YZn11 (Pm-3m), temperature: melting, phases: both | ab initio molecular dynamics (r2SCAN, at a learned potential's melting point) | ΔH$_{fus}$ (AIMD) 176 kJ/mol | (V$_{liquid}$ − V$_{solid}$)/V$_{solid}$ at T$_m$ 6.4 % | mass density of the liquid phase from first-principles molecular dynamics at the computed melting point 6.32 g cm⁻³ | AIMD mean atomic diffusivity in the liquid at the calculated T$_m$ 1.9 10⁻⁵ cm²/s | electronic DOS at E$_F$ of the melt from ab initio molecular dynamics at the calculated melting temperature 0.33 per eV and atom | AIMD crystal volume at the calculated melting temperature 16.64 Å³/atom
ZrVW (Imma) | PBEsol+DMFT | electronic specific heat coefficient 10.374 mJ/(mol K²)
orthorhombic Mg$_8$WO$_4$(SO$_4$)$_7$ (Cmm2, No. 35) | r2SCAN, quasi-harmonic to first order, at constant pressure, with the electrons' part, if any | constant-pressure heat capacity C$_p$ at 300 K computed with the r2SCAN functional 787 J/(mol K)
LuAlSi (Cmcm) | r²SCAN | hull distance 0.0 meV per atom | cohesion energy 4.82 eV per atom | N(E$_F$) 0.26 per eV per atom | unenhanced Sommerfeld coefficient γ 1.86 mJ/(mol K²) | density ρ 6.94 g cm⁻³
monoclinic K$_3$Pu$_2$VS$_6$ (C2/m, No. 12) | r²SCAN | hull distance 43 meV per atom | cohesion energy 4.36 eV per atom | N(E$_F$) 0.18 per eV per atom | unenhanced Sommerfeld coefficient γ 5.2 mJ/(mol K²) | density ρ 4.70 g cm⁻³ | E$_{form}$ (SOC) -1.740 eV per atom
Rh (Fm-3m) | PBEsol+DMFT at 600 K with a fixed double counting, paramagnetic | energy gap from paramagnetic DMFT 0.0 eV | DMFT mass renormalization 1.21 | Sommerfeld parameter γ per f.u. in dynamical mean-field theory (DMFT) 3.7 mJ/(mol K²) | instantaneous local moment (DFT+DMFT) 1.325 μ_B | long-time local moment from DMFT 0.12 μ_B; vs expt.: band gap 0 eV (a metal, no gap), Sommerfeld coefficient 4.65 mJ/(mol K²) (from 1.8 to 4.2 K, from the heat capacity)
tetragonal Ba$_2$Au$_4$Zn$_3$Ge (P$\bar{4}$m2, No. 115) | r²SCAN | hull distance 46 meV per atom | cohesion energy 3.15 eV per atom | N(E$_F$) 0.35 per eV per atom | unenhanced Sommerfeld coefficient γ 8.3 mJ/(mol K²) | density ρ 9.79 g cm⁻³ | E$_{form}$ (SOC) -0.554 eV per atom
hexagonal Sc$_2$TiZn$_6$ (P6/mmm, No. 191), (10$\bar{1}$0) face, 6.4 Å thick film | PBEsol+DMFT | electronic specific heat coefficient 36.936 mJ/(mol K²)
LiSr3OsO6 (R-3c) | r²SCAN | vibrational entropy at 50 K 16 J/(mol K) | vibrational entropy at 100 K 67 J/(mol K) | vibrational entropy at 200 K 172 J/(mol K) | vibrational entropy at 298 K 255 J/(mol K) | vibrational entropy at 600 K 427 J/(mol K) | vibrational entropy at 1000 K 563 J/(mol K)
tetragonal TaMoN (P4/nmm, No. 129) | r²SCAN | hull distance 19 meV per atom | cohesion energy 7.01 eV per atom | N(E$_F$) 0.23 per eV per atom | unenhanced Sommerfeld coefficient γ 1.65 mJ/(mol K²) | density ρ 13.06 g cm⁻³ | E$_{form}$ (SOC) -0.881 eV per atom
Sc2O3 (P-3m1) | r2SCAN, harmonic | first phonon band gap edge ratio from r2SCAN (upper/lower, 1 when there is no gap) 1 | ZPVE (r²SCAN) 67.5 meV per atom | vib. entropy (298 K, r2SCAN) 90.5 J/(mol K); vs expt.: Sc2O3 (Ia-3): standard entropy 77 J/(mol K) (298.15 K, evaluated compilation)
orthorhombic Ca$_2$Au$_5$Ge$_3$ (Ibam, No. 72) | r²SCAN | hull distance 42 meV per atom | cohesion energy 3.76 eV per atom | N(E$_F$) 0.34 per eV per atom | unenhanced Sommerfeld coefficient γ 8.1 mJ/(mol K²) | density ρ 10.32 g cm⁻³ | E$_{form}$ (SOC) -0.481 eV per atom
tetragonal BaCu$_2$BSe$_4$ (I$\bar{4}$2m, No. 121) | r²SCAN | hull distance 70 meV per atom | cohesion energy 3.98 eV per atom | N(E$_F$) 0.60 per eV per atom | unenhanced Sommerfeld coefficient γ 11.36 mJ/(mol K²) | density ρ 5.68 g cm⁻³
hexagonal NaBeSb (P6$_3$/mmc, No. 194) | r²SCAN | vibrational entropy at 50 K 12.3 J/(mol K) | vibrational entropy at 100 K 35.7 J/(mol K) | vibrational entropy at 200 K 71.1 J/(mol K) | vibrational entropy at 298 K 96.3 J/(mol K) | vibrational entropy at 600 K 144.9 J/(mol K) | vibrational entropy at 1000 K 182.1 J/(mol K)
rhombohedral Pd$_2$Ir$_3$Ni$_2$ (R3m, No. 160) | PBEsol+DMFT | electronic specific heat coefficient 26.334 mJ/(mol K²)
orthorhombic BaSrMnS$_3$ (Pnma, No. 62) | r2SCAN+rVV10 | vibrational entropy at 50 K 21.6 J/(mol K) | vibrational entropy at 100 K 69.6 J/(mol K) | vibrational entropy at 200 K 148.8 J/(mol K) | vibrational entropy at 298 K 202.8 J/(mol K) | vibrational entropy at 600 K 303.6 J/(mol K) | vibrational entropy at 1000 K 379.2 J/(mol K)